DFT results

| crystal | symmetry | case | theory | calculated E<sub>gap</sub> [eV] | expt. |
|---|---|---|---|---|---|
| Ca4In3Ge4 | C2/m | - | r2SCAN meta-GGA | 0.00 | - |
| silver mercury bromide (AgHgBr<sub>4</sub>) | C2/m | - | HSE06 hybrid DFT | 0.38 | - |
| RhSb<sub>2</sub>O<sub>6</sub> | P4<sub>2</sub>/mnm | - | HSE06 hybrid DFT | 0.00 | - |
| cobalt nickel germanide (CoNi<sub>2</sub>Ge<sub>2</sub>) | P2<sub>1</sub>/m | - | r2SCAN meta-GGA | 0.00 | - |
| TlFeCr2O8 | C2/m | - | HSE06 hybrid DFT | 2.95 | - |
| Sb<sub>0.5</sub>Bi<sub>0.5</sub>O<sub>2</sub> | C2/c | random mixed crystal | HSE06 hybrid DFT | 2.19 | - |
| RbCa4P2As | P4/mmm | - | r2SCAN meta-GGA | 0.94 | - |
| NaGdO2 | R-3m | - | SCAN0 | 6.37 | - |
| Ni<sub>2</sub>TaSn intermetallic | P6<sub>3</sub>/mmc | - | r2SCAN meta-GGA | 0.00 | - |
| Y<sub>2</sub>Se<sub>2</sub>Te | Immm | lattice fixed to that of Sc<sub>2</sub>Se<sub>2</sub>Te | HSE12 | 1.52 | - |
| KPb2UCl8 | P2/m | - | r2SCAN+U | 1.59 | - |
| Ti<sub>4</sub>Cr intermetallic | I4/m | - | HSE03 | 0.00 | - |
| Zn<sub>2</sub>PBr | I-42d | - | r2SCAN meta-GGA | 2.33 | - |
| BaSc<sub>2</sub>(SeO<sub>3</sub>)<sub>4</sub> | P-1 | - | HSE06 hybrid DFT | 5.64 | - |
| Y2Ni3IrGe4 | P-4m2 | - | r2SCAN meta-GGA | 0.00 | - |
| Zn4Sn2SeS3Cl8 | P2/c | - | HSE06 hybrid DFT | 2.29 | - |
| silver indium gallium telluride (Ag<sub>2</sub>InGaTe<sub>4</sub>) | I-4 | - | r2SCAN+rVV10 | 0.69 | AgGa0.5In0.5Te2 (alloy, I-42d): band gap = 1.12 eV (film, 295 K, optical absorption edge) |
| cesium lanthanum gadolinium oxide (Cs<sub>2</sub>LaGdO<sub>4</sub>) | P-3m1 | - | HSE06 hybrid DFT | 4.25 | - |
| Rb3GaSe3 | C2/m | - | HSE06 hybrid DFT | 3.07 | - |
| Sr2P2S6 | R-3 | - | HSE06 hybrid DFT | 4.09 | - |
| Rb3CeBi2S6 | C2/m | - | HSE06 hybrid DFT | 2.92 | - |
| NiSn4 | Fmmm | - | HSE06 hybrid DFT | 0.00 | - |
| K2MgS2 | Ibam | - | HSE06 hybrid DFT | 3.98 | - |
| Ga2TeSe2 | I41md | - | HSE06 hybrid DFT | 2.60 | - |
| zircon-type lutetium orthovanadate | - | +1% uniaxial deformation along [110] | HSE06 hybrid DFT | 4.48 | unstrained LuVO4 (I41/amd): band gap = 3.8 eV (single crystal) |
| RaGeO<sub>3</sub> | P6<sub>3</sub>/mmc | - | r2SCAN meta-GGA | 4.16 | - |
| Ir2Ni | Pnma | (001) surface, 7.9 Å film | r2SCAN meta-GGA | 0.00 | - |
| ScRuPtGa intermetallic | F-43m | - | HSE06 hybrid DFT | 0.00 | - |
| WMo<sub>3</sub>Se<sub>4</sub>Te<sub>4</sub> | P3m1 | - | HISS | 0.68 | - |
| Li2Cr2(HPO4)3(PO4) | P1 | - | r2SCAN+U | 0.00 | - |
| AlTaO4 | I41md | - | PBEsol0+SOC | 5.05 | - |
| barium chromium oxide (BaCr<sub>2</sub>O<sub>5</sub>) | Pmmn | +1.5% uniaxial deformation along [001] | DFT (PBEsol) | 0.23 | - |